First-principles data

Compound & Space group & Case & Functional & Calculated band-gap energy [eV] & measured \\
\hline
ScGe$_3$ & Pm$\bar{3}$m & - & r2SCAN meta-GGA & 0.00 & - \\
Hg$_2$TlRbCl$_8$ & P$\bar{1}$ & - & r²SCAN+rVV10 & 2.26 & - \\
Mn$_3$N$_2$ & R$\bar{3}$c & - & HSE06 hybrid DFT & 0.13 & - \\
VTl$_2$LiCl$_6$ & C2/m & - & HSE06 hybrid DFT & 2.84 & - \\
OsBaF$_6$ & R$\bar{3}$m & at a pressure of 5 GPa & r²SCAN+D3(BJ)-ATM & 0.62 & - \\
AlGa$_7$Ag$_8$O$_{16}$ & P1 & - & r²SCANh & 1.65 & - \\
Cu$_3$KS$_2$ & C2/m & - & r2SCAN meta-GGA & 0.77 & band gap = 1.46 eV (powder, UV-vis absorption) \\
Ag$_2$Pd$_2$CaSr & Imm2 & - & r2SCAN meta-GGA & 0.00 & - \\